Simulation summary

PBEsol+D3+SOC gives ordered SrBa0.5Ca0.5MgPAs in Cm, monoclinic a calculated bandgap of 1.01 eV. HSE06 gives Ba2SrAl2As4(010) in C2/m, monoclinic (film thickness 4.2 Å) a calculated bandgap of 1.85 eV. PBEsol+D3(BJ) gives Cd3SSe2 in Immm a calculated bandgap of 0.00 eV. vdW-DF-C09 predicts that indium trichloride (InCl3) in C2/m, monoclinic has a calculated bandgap of 3.09 eV. HSE06 gives C4H12Cl4N2Pt in Cmce, orthorhombic a calculated bandgap of 3.69 eV. HSE06 gives HfRhAgSn in F-43m a calculated bandgap of 0.00 eV. HSE06 predicts that RbDyO2 in R-3m (remark: 4f levels left out) has a calculated bandgap of 5.08 eV. HSE06 predicts that CuCd2AlSe4 in I-4, tetragonal has a calculated bandgap of 1.64 eV. HSE06 predicts that MgCd7O8 in P3m1 has a calculated bandgap of 1.46 eV. MS2 gives Y3PS2 in C2/m, monoclinic (Immm-ordered) a calculated bandgap of 0.00 eV. HSE06 predicts that NaClF6 in C2/m, monoclinic has a calculated bandgap of 4.11 eV. BLYP gives NbAl in P4/mmm, tetragonal a calculated bandgap of 0.00 eV. HSEsol predicts that ZnCdTe2 in P3m1 has a calculated bandgap of 0.24 eV. HSE06 predicts that Y12AlSn3 in P4/mmm, tetragonal (applied [110]–[001] shear of +3.38%) has a calculated bandgap of 0.00 eV. HSE06 predicts that Rb4Pu3SnTe8 in R-3m has a calculated bandgap of 0.00 eV. PBEsol+DMFT gives Fe3CoPt4 in C2/m a calculated bandgap of 0.00 eV. r2SCAN gives BaMg6Cd2 in P4/mmm, tetragonal a calculated bandgap of 0.00 eV. PBEsol gives Mg3GaN in Pm-3m, cubic a calculated bandgap of 0.00 eV. HSE06 predicts that Cm2O2(CN2) in P-3m1 has a calculated bandgap of 4.57 eV. As measured, SnS0.25Se0.75 (alloy, Pnma) has a band gap of 0.99 eV (77 K). WC gives ordered SnS0.25Se0.75 in C2/m, monoclinic a calculated bandgap of 0.00 eV. HSE06 predicts that Sr2Ti13O22 in C2, monoclinic has a calculated bandgap of 1.61 eV. r2SCAN gives Cu3VTe3Se in R3m a calculated bandgap of 0.00 eV. HSE06 predicts that Cs4Nb3Si4O17 in C2/m has a calculated bandgap of 0.82 eV. r2SCAN gives FrRb5Zn2O5 in Cm, monoclinic a calculated bandgap of 1.93 eV.